Ga2NiFe4 in R-3m, #166, (0001) biaxial strain, ε = -1.5% by GGA-PBEsol → unit-cell edge length a 3.946 Å, unit-cell parameter c 17.71 Å, crystallographic density Dx 8.793 g/cm3, mean nearest-neighbor separation 2.411 Å, shortest Fe–neighbor distance in the first coordination shell 2.380 Å, longest Fe–neighbour distance in the first coordination sphere 2.880 Å
hexagonal WSi2 in P6222, #180, Au substituting for Si (Au_Si), 1/18 substitution by r²SCAN → unit-cell edge length a 4.652 Å, unit-cell parameter c 6.546 Å, mean dopant–neighbour distance over the 10 closest atoms 2.671 Å, relative variation of the volume per atom 2.144 %
GdP, (001) surface slab, with a thickness of about 8 Å by GGA-PBEsol → unit-cell edge length a 3.998 Å, mean nearest-neighbor separation 2.791 Å, thickness d from the bottommost to the topmost atom 5.689 Å
La2MgGeO6 in R-3, #148 by HSE06 → unit-cell edge length a 5.515 Å, unit-cell parameter c 13.29 Å, crystallographic density Dx 6.699 g/cm3, mean nearest-neighbor separation 2.013 Å
TiZrSi4 in P-1, #2 by r²SCAN → unit-cell edge length a 5.116 Å, unit-cell parameter b 5.122 Å, unit-cell parameter c 7.365 Å, crystallographic density Dx 4.464 g/cm3, mean nearest-neighbor separation 2.508 Å, closest atom–atom distance 2.383 Å
ZrSeS in P3m1, #156 by RPBE (remark: it relaxed far from the starting structure) → unit-cell edge length a 3.778 Å, unit-cell parameter c 7.947 Å
rock-salt SrTe by PBE+D3 → unit-cell edge length a 6.617 Å [lab value: a = 6.65 Å (rock salt)]
Co2FeSi in Fm-3m, -1.5% uniaxial strain along [111] by GGA-PBEsol → unit-cell edge length a 5.531 Å, crystallographic density Dx 7.925 g/cm3, mean nearest-neighbor separation 2.363 Å, shortest Fe–neighbor distance in the first coordination shell 2.368 Å, longest Fe–neighbour distance in the first coordination sphere 2.404 Å, average lateral strain 0.365 % [lab value: unstrained Co2FeSi (L2_1 Heusler, Fm-3m): a = 5.64 Å (powder X-ray diffraction)]